Simulation summary

[DFT-r2SCAN] La2Ir3PtGa4 [P-4m2]: interband contribution to ε2 at 3 eV = 14, interband contribution to ε2 at 5 eV = 7.2
[r²SCAN with HSE06 band edges] SrCuScSe3 [P21/m], Zr on Sc's site: number of unpaired electrons (q = +1) = 0.00, number of unpaired electrons (q = 0) = 1
[r²SCAN+rVV10] KTlAl2I8 [R-3]: average QTAIM atomic volume of K = 27.8 Å^3, average QTAIM atomic volume of Tl = 34.4 Å^3, average QTAIM atomic volume of Al = 6.7 Å^3, average QTAIM atomic volume of I = 54.3 Å^3
[DFT-r2SCAN] GeO2 [Ama2]: hydrostatic pressure coefficient of the energy gap = 25.1 meV/GPa, calculated change in band gap per unit volumetric strain = -0.75 eV, calculated direct band gap deformation potential ∂Eg,dir/∂ln V = -2.28 eV, bulk modulus −V(∂P/∂V) = 29.8 GPa [measured: GeO2 (tetragonal, P42/mnm): bulk modulus = 259 GPa]
[DFT-r2SCAN] TlMnPaO6 [P312]: E_coh = 5.47 eV/atom, density ρ = 8.52 g cm⁻³, ΔHf (incl. SOC) = -2.283 eV/atom
[DFT-r2SCAN] Rh6Zn5Sn [Cmmm]: interband contribution to ε2 at 0.5 eV = 24, interband contribution to ε2 at 0.75 eV = 16, interband contribution to ε2 at 1 eV = 15, interband contribution to ε2 at 1.25 eV = 13, interband contribution to ε2 at 1.5 eV = 14, interband contribution to ε2 at 2 eV = 17
[DFT-HSE06] CuAl0.125Ga0.875Te2 [I-42d], random alloy: calculated energy band gap = 1.4 eV
[DFT-r2SCAN] Y3CoZn [P-1]: Y 4d projected DOS at the Fermi level (states/eV per Y atom) = 0.77, Co 3d projected DOS at the Fermi level (states/eV per Co atom) = 0.51, Zn 3d projected DOS at the Fermi level (states/eV per Zn atom) = 0.011
[DFT-r2SCAN] SrTiIrO6 [P312]: me* in the ab plane = 5.2 m₀, c-axis electron effective mass = 35 m₀
[r²SCAN+rVV10 with HSE06 band edges] P63mc ZnO(10-10) on 4H SiC(11-20): valence-band offset (film minus the substrate) = -1.78 eV, conduction-band offset (film minus the substrate) = -2.40 eV
[r²SCAN with spin–orbit coupling] Mg2Rh5GaB2 [P4/mbm] (remark: The undoped crystal's own electrons and holes change the coefficient by 10 μV/K or more up to 10²¹ per cm³ at 300 K, up to 10²¹ at 600 K and up to 10²¹ at 900 K, and the second set's often at heavier doping and lower temperature too. Those values hang on the overlap, and on giving electrons and holes the same relaxation time. r2SCAN can close a real gap): carrier concentration n = p in the undoped material at 300 K = 6.4e+21 cm⁻³, carrier concentration n = p in the undoped material at 600 K = 6.5e+21 cm⁻³, carrier concentration n = p in the undoped material at 900 K = 6.5e+21 cm⁻³
[r²SCAN+rVV10] PtAl2Br4Cl4 [C2/m]: effective mass of holes in the a direction = 2.8 m₀, hole effective mass along the b axis = 8.9 m₀
[DFT-HSE06] a-O0.6Y0.4, Gd(Y) center, mean across sites (remark: this method failed its lab check; a learned potential made the glass; the carrier often lies away from the defect): acceptor ionization energy (0/-) = 4.80 eV, acceptor level (0/-) below Ec = 0.39 eV
[DFT-HSE06] amorphous ZrO2, P on O's site (remark: this method missed its lab check; a learned potential made the glass): 1σ site-to-site variation in the vertical trap level above EV, charge state change 0 to +1 = 0.75 eV, 1σ site-to-site variation in the vertical trap level above EV, charge state change 0 to -1 = 0.49 eV, 1σ site-to-site variation in the vertical trap level above EV, charge state change -1 to 0 = 0.24 eV
[DFT-r2SCAN] Ti3Co3Al2 [R32], on the lattice of Mo3Co3Al2: density of states within about 0.2 eV of the Fermi energy = 0.843 states/eV per atom
[PBEsol+DMFT] WRu4Al3 [I4/mmm]: largest paramagnetic-state d-shell local moment at long times = 0.049 Bohr magnetons, max. instantaneous d moment = 1.421 Bohr magnetons, quasiparticle mass renormalisation = 1.098
[DFT-PBEsol] Hf2Nb2Al3 [P6/mmm]: elastic tensor component C33 = 229.7 GPa, elastic tensor component C44 = 54.07 GPa, Hill-averaged Poisson ratio = 0.272, polycrystalline longitudinal sound velocity = 5.331 km/s, vt (polycrystal) = 2.983 km/s, ΘD (elastic) = 380.4 K
[DFT-r2SCAN] Sr4Cu3Au [Pmm2]: NN Cu–Cu separation = 2.51 Å, minimum Cu–Au interatomic distance = 2.65 Å, minimum Sr–Cu interatomic distance = 3.11 Å, minimum Sr–Au interatomic distance = 3.24 Å
[MACE-MPA-0 (machine-learned potential)] anti-ReO3 Cu3N, (110)-plane biaxial strain: +0.8% (remark: without LO-TO splitting): ω_max(Γ) = 596 1/cm [measured: Cu3N (cubic anti-ReO3, Pm-3m): highest zone-centre phonon = 629.1 cm⁻¹ (film, FTIR reflectivity and transmissivity)]
[DFT-r2SCAN] Sr3Al2O6 [I4/mmm], (001)-plane biaxial strain: +0.8%: a = 3.781 Å, lattice constant c = 20.13 Å, density ρ = 4.764 g cm⁻³, mean NN distance = 2.040 Å, shortest bond length from O to its first coordination sphere = 1.791 Å, longest O bond length in the first coordination shell = 1.926 Å
[DFT-r2SCAN] ZrSi/CdSe(10-10): interfacial energy γ = 0.16 J m⁻²
[r²SCAN with HSE06 band edges] YBS3O12 [C2/c], Vac(O) center, 8f lattice site located at 0.15, 0.15, 0.32 (remark: further charges may be stable): spectral width of the emission at T = 300 K (e⁻ capture, initial q = +1) = 1.04 eV
[r²SCAN+rVV10] Rb3TeSe2 [P-62m]: calculated direct band gap with SOC = 1.24 eV
[DFT-r2SCAN] SrYPt2As2 [P63/mmc]: interband contribution to ε2 at 0.5 eV = 21, interband contribution to ε2 at 0.75 eV = 11, interband contribution to ε2 at 1 eV = 19, interband contribution to ε2 at 1.25 eV = 23, interband contribution to ε2 at 1.5 eV = 18, interband contribution to ε2 at 2 eV = 9.9
[r²SCAN+U+rVV10 shifted to the HSE06 gap] LiCaMnCl5 [C2/c]: direct absorption edge (α = 1 μm⁻¹) = 6.09 eV, calculated excess of the optical onset over the energy gap = 0.15 eV, direct absorption edge (α = 10 μm⁻¹) = 6.73 eV, absorption coefficient at 589 nm from direct transitions = 0.00 per μm, maximum theoretical PV efficiency for a 0.5-micrometer-thick absorber (direct absorption only) = 0.0 %
[N12] In3AlN3As [Cm]: density of states within about 0.2 eV of the Fermi energy = 0.123 states/eV per atom
[r²SCAN+rVV10] Sr5Bi3F [I4/mcm]: electron effective mass = 0.14 m₀
[r²SCAN+rVV10] Na3Er2BiTe6 [C2/m] (remark: 4f levels left out): distance to the convex hull = 5 meV per atom, density ρ = 6.12 g cm⁻³, ΔHf (incl. SOC) = -1.214 eV/atom
[r²SCAN+rVV10] LaGeO2(PO4) [P21]: volume = 13 Å^3/atom
[DFT-r2SCAN] Fe3NiN [Pm-3m]: bulk elastic modulus = 205 GPa
[r²SCAN+rVV10 with HSE06 band edges] Sb2S3 [C2/m], N on S's site, site 4i at 0.15 0 0.17, in the growth that favours it most (remark: further charges may be stable): E_f(q = +1, EF = E_VBM) = 2.73 eV, E_f(q = -1, EF = E_VBM) = 3.02 eV
[DFT-r2SCAN] Bi(IO3)(SO4) [P21/c]: E_f = -1.1 eV/atom